{"formula": "TaNbC2", "sg": "P4/mmm", "xc": "PET-OMAD-S (machine-learned potential)", "bulk elastic modulus [GPa]": 290}
{"formula": "TlI", "sg": "Fm-3m", "experiment": "TlI (Cmcm): bulk modulus = 17.1 GPa", "xc": "DFT (PBE)", "bulk elastic modulus [GPa]": 14}
{"formula": "CuAuIn2Se4", "sg": "P-42m", "xc": "r2SCAN+rVV10", "bulk elastic modulus [GPa]": 36}
{"formula": "MnP-type platinum monogermanide", "xc": "DFT (PBEsol)", "bulk elastic modulus [GPa]": 168}
{"formula": "Pb2SnS2Se", "sg": "P-3m1", "xc": "DFT (PBEsol)", "bulk elastic modulus [GPa]": 58}
{"formula": "V3P", "sg": "Pm-3n", "xc": "DFT (PBE)", "bulk elastic modulus [GPa]": 212}
{"formula": "PbAg2S2", "sg": "P-3m1", "xc": "PET-OMat-S (machine-learned potential)", "bulk elastic modulus [GPa]": 54}
{"formula": "RhAl", "sg": "R-3m", "xc": "PET-OMAD-S (machine-learned potential)", "bulk elastic modulus [GPa]": 190}
{"formula": "GdBeGa", "sg": "P6_3/mmc", "xc": "r2SCAN meta-GGA", "bulk elastic modulus [GPa]": 80}
{"formula": "A15 V3Ge", "experiment": "bulk modulus = 176.7 GPa (A15, 4 K, adiabatic)", "xc": "DFT (PBEsol)", "bulk elastic modulus [GPa]": 201}
{"formula": "xenotime-type lutetium orthoarsenate", "xc": "PET-OMAD-S (machine-learned potential)", "bulk elastic modulus [GPa]": 118}
{"formula": "BaCdPb", "sg": "P6_3/mmc", "xc": "r2SCAN meta-GGA", "bulk elastic modulus [GPa]": 31}
{"formula": "GeSi3", "sg": "P-4m2", "case": "-0.8% (001) biaxial strain", "xc": "DFT (PBEsol)", "bulk elastic modulus [GPa]": 92}
{"formula": "NaCl-type sodium bromide", "experiment": "bulk modulus = 19.9 GPa (NaCl structure, 298 K, adiabatic)", "xc": "DFT (PBE)", "bulk elastic modulus [GPa]": 19}
{"formula": "YScNiSi2", "sg": "C2/m", "xc": "r2SCAN meta-GGA", "bulk elastic modulus [GPa]": 112}
{"formula": "wurtzite zinc(II) sulfide", "sg": "P6_3mc", "case": "at 7.5 GPa", "experiment": "ZnS (P63mc) at ambient pressure: bulk modulus = 80 GPa (energy-dispersive x-ray diffraction in a diamond anvil cell)", "xc": "DFT (PBEsol)", "bulk elastic modulus [GPa]": 111}
{"formula": "L12 PdCu3", "sg": "Pm-3m", "xc": "DFT (PBEsol)", "bulk elastic modulus [GPa]": 176}
{"formula": "Föppl-structure dilithium peroxide", "experiment": "bulk modulus = 94.77 GPa (powder, synchrotron XRD in a diamond anvil cell to 57 GPa)", "xc": "r2SCAN+rVV10", "bulk elastic modulus [GPa]": 84}
{"formula": "Eu2Pt2Cd", "sg": "Immm", "xc": "r2SCAN meta-GGA", "bulk elastic modulus [GPa]": 79}
{"formula": "palladinite (palladium monoxide)", "case": "at 15 GPa", "xc": "PET-OMAD-S (machine-learned potential)", "bulk elastic modulus [GPa]": 234}
{"formula": "rock-salt NbC", "sg": "Fm-3m", "case": "at 6 GPa", "experiment": "NbC (Fm-3m) at ambient pressure: bulk modulus = 300 GPa (ultrasonic)", "xc": "DFT-LDA", "bulk elastic modulus [GPa]": 359}
{"formula": "MnSiO4", "sg": "C2/m", "xc": "r2SCAN+U", "bulk elastic modulus [GPa]": 165}
{"formula": "uranium oxide telluride (UOTe)", "sg": "P4/nmm", "xc": "r2SCAN+rVV10", "bulk elastic modulus [GPa]": 87}
{"formula": "NbSiC2", "sg": "P-4m2", "xc": "SevenNet-0 (machine-learned potential)", "bulk elastic modulus [GPa]": 161}
{"formula": "Li3HS", "sg": "P63/mmc", "xc": "DFT (PBE)", "bulk elastic modulus [GPa]": 35}
{"formula": "WHf3O8", "sg": "C222", "xc": "MACE-MPA-0 (machine-learned potential)", "bulk elastic modulus [GPa]": 159}
{"formula": "Rb3AsSe4", "sg": "Pnma", "xc": "r2SCAN+rVV10", "bulk elastic modulus [GPa]": 17}
{"formula": "WNbAlC", "sg": "P-6m2", "xc": "SevenNet-l3i5 (machine-learned potential)", "bulk elastic modulus [GPa]": 171}
{"formula": "WMoCAl", "sg": "P3m1", "xc": "DFT (PBEsol)", "bulk elastic modulus [GPa]": 238}
{"formula": "SnGeO4", "sg": "Cmmm", "xc": "DFT (PBEsol)", "bulk elastic modulus [GPa]": 210}
{"formula": "rock salt magnesia", "case": "-1.2% (111) biaxial strain", "experiment": "unstrained MgO (rocksalt, Fm-3m): bulk modulus = 161.6 GPa (single crystal, ultrasonic resonance)", "xc": "DFT (PBEsol)", "bulk elastic modulus [GPa]": 171}
{"formula": "Hf3Cu4Ge2", "sg": "P-62m", "xc": "r2SCAN meta-GGA", "bulk elastic modulus [GPa]": 154}